DFT results

[HSE06] PuLiSe2 [No. 166]: calculated E_g = 1.32 eV
[HSE06] Zr3Si3N8 [No. 146]: calculated E_g = 3.61 eV
[HSE06] CrTl2F5 [No. 123]: calculated E_g = 4.29 eV
[HSE06] Bi4LaLiO12 [No. 11]: calculated E_g = 2.65 eV
[DD-RSH-CAM with spin-orbit coupling] GaBeCuSe3 [No. 8]: calculated E_g = 2.32 eV
[r²SCAN+rVV10] PuLiRbS3 [No. 11]: calculated E_g = 0.56 eV
[r2SCAN] Li2SrCu2As2 [R-3m]: calculated E_g = 0.00 eV
[PBE0-1/3] WSnSrO6 [No. 149]: calculated E_g = 5.71 eV
[HSE06] Li2GeF6 [No. 162], with the lattice vectors of Li2PbF6: calculated E_g = 8.24 eV
[r2SCAN] In5MgO8 [No. 216]: calculated E_g = 0.00 eV
[GW (G0W0@r²SCAN)] C18H10S2 [No. 14]: calculated E_g = 3.88 eV
[r²SCAN+rVV10] ZnBa2Si2O7 [No. 15]: calculated E_g = 4.76 eV
[HSE06] In2ZrBr4Cl2 [C2/m]: calculated E_g = 2.84 eV
[HSE06] PbBiO2Cl [Cmcm], on the r2SCAN structure: calculated E_g = 3.08 eV [experiment: optical gap = 2.45 eV (at an unstated temperature, by diffuse reflectance, on a powder)]
[r²SCAN+rVV10] Ir5Y6 [No. 71]: calculated E_g = 0.00 eV
[HSE06] Ti2Ga2O7 [No. 14]: calculated E_g = 5.03 eV
[r2SCAN] Ce2O2CN2 [No. 164]: calculated E_g = 0.68 eV
[rev-vdW-DF2] rhombohedral graphite (C), under uniaxial strain of +2% in the [0001] direction, other dimensions fixed: calculated E_g = 0.00 eV [experiment: unstrained C (diamond): band gap = 5.5 eV (indirect, CVD diamond, EELS)]
[HSE06] C14H10ClN3Pd [No. 15]: calculated E_g = 2.65 eV
[HSE06] Zn2Ba2Sb2O [No. 194]: calculated E_g = 1.09 eV
[HSE06] InLaF6 [No. 225], (001) plane strained biaxially by -1%: calculated E_g = 8.17 eV
[HSE06] PdCeKSe3 [No. 11]: calculated E_g = 0.00 eV
[HSE06] Ba2Sr2Bi2O [I4/mmm]: calculated E_g = 0.97 eV
[HSE06] MnMgCaCl6 [No. 102]: calculated E_g = 5.67 eV
[HSE03] Cu4Hf3Si2 [No. 189]: calculated E_g = 0.00 eV
[HSE06] BiPb6TlCs8O12 [No. 1]: calculated E_g = 2.32 eV
[HSE06] Ag2CsI3 [No. 62]: calculated E_g = 3.36 eV
[HSE06] GeS2O8 [No. 12]: calculated E_g = 5.74 eV
[GW (G0W0@HSE06)] Mo2SSe2Te [No. 156]: calculated E_g = 1.10 eV
[r2SCAN] MoCrAs4 [Cm]: calculated E_g = 0.00 eV
[MS-PBEl] AlFeMnV [No. 216] (remark: doubtful): calculated E_g = 0.00 eV
[HSE06] Al3BC3 [P63/mmc]: calculated E_g = 2.63 eV